DFT results

compound & space group & system & method & remark & result & experiment \\
\hline
Na3TlY2O6 & C2/m & - & r²SCAN & - & electron density-of-states effective mass 0.53 mₑ; N$_{c}$ at 300 K 9.8e+18 cm^-3; splitting between the lowest and second-lowest conduction bands 3.90 eV; effective hole mass 4.3 mₑ; m$_{h}$* (DOS) 4.5 mₑ; valence band effective density of states N$_{v}$ at 300 K 2.4e+20 cm^-3 & - \\
Tl$_{3}$Y$_{2}$LaS$_{3}$TeSe$_{2}$ & Cm & - & r²SCAN & - & ε(0) 22.1 & - \\
Sc$_{4}$PTeSe$_{2}$ & P2/m & - & r²SCAN & - & density of states at the Fermi energy 0.49 per eV per atom & - \\
ordered Rb$_{0.75}$Na$_{0.25}$F & I4/mmm & - & r²SCAN & - & average volume per atom 20.2 Å^3/atom & - \\
Sr2Pb2Mg2P2BiSb & Cm & on the lattice of Sr2Ca2Mg2P2BiSb & PBEsol & - & orientationally averaged effective hole mass (harmonic average) 0.408 mₑ & - \\
Sn$_{2}$Rh & Fm$\bar{3}$m & ε$_{biax}$ = +1% in the (001) plane & HISS & - & average volume per atom 20.9 Å^3/atom & unstrained Sn2Rh (I4/mcm): volume 19.37 Å³/atom (diffraction) \\
PtIr$_{3}$Sc$_{4}$ & P4/mmm & - & r²SCAN & - & modulus of elasticity in shear 70.0 GPa; Young's modulus E 185 GPa; Poisson's ratio ν 0.32; mass density 11.7 g/cc; bulk modulus (K) 172 GPa; universal anisotropy factor A$_{U}$ 0.29 & - \\
Nb$_{3}$CuKO$_{9}$ & Pnc2 & - & r2SCAN+U & the magnetic order is undecided & largest atom-resolved magnetic moment 0.70 μ_B; saturation magnetic polarisation J$_{s}$ 0.03 T; energy by which FM order is favored over the best competing order -1 meV per magnetic atom & - \\
PtSSe & P-3m1 & sheet, 3 layers & optB88-vdW & - & cleavage energy E$_{cl}$ 0.50 J m-2 & - \\
ordered Sr$_{0.2}$Ca$_{0.8}$Au & P4/mmm & - & r²SCAN & - & average Bader volume of Sr 19.1 Å3; average Bader volume of Ca 13.8 Å3; average Bader volume of Au 33.6 Å3 & - \\
PdHf$_{2}$Si$_{2}$ & C2/m & - & r²SCAN & - & elastic tensor component C$_{46}$ 6.6 GPa & - \\
CuLa$_{3}$GeS$_{7}$ & P6$_{3}$ & - & r²SCAN & - & powder SHG coefficient 5.26 pm/V; maximum second-order NLO coefficient d for co-polarized fundamental and SH waves 5.91 pm/V; Miller coefficient 0.028 pm/V & - \\
Y4Cu6MnS10 & P-1 & - & r²SCAN & - & formation energy from the elements -1.34 eV atom⁻¹ & - \\
film of Cu(100) on bcc W(100), coincidence cell 4 & - & - & r2SCAN+rVV10 & - & work of separation W$_{sep}$ 4.08 J m-2; smallest cross-interface atomic separation 2.45 Å; Φ(Cu) − Φ(W) 0.347 eV & - \\
Ba4AcIr3O12 & C2/m & - & r²SCAN & - & hull distance 1 meV/atom; cohesive energy E$_{c}$ 5.52 eV atom⁻¹; mass density 8.15 g/cc; formation energy with SOC -2.178 eV atom⁻¹ & - \\
yttrium disilicide (YSi$_{2}$) & - & (10$\bar{1}$1) slab, t ≈ 8 Å, outermost Si atoms replaced with Ge & PBEsol & - & mean nearest-neighbour (NN) spacing 2.567 Å; vertical distance between the top and bottom atoms 6.570 Å; first-neighbor distance from a substitutional site to the film's host atoms 2.434 Å & - \\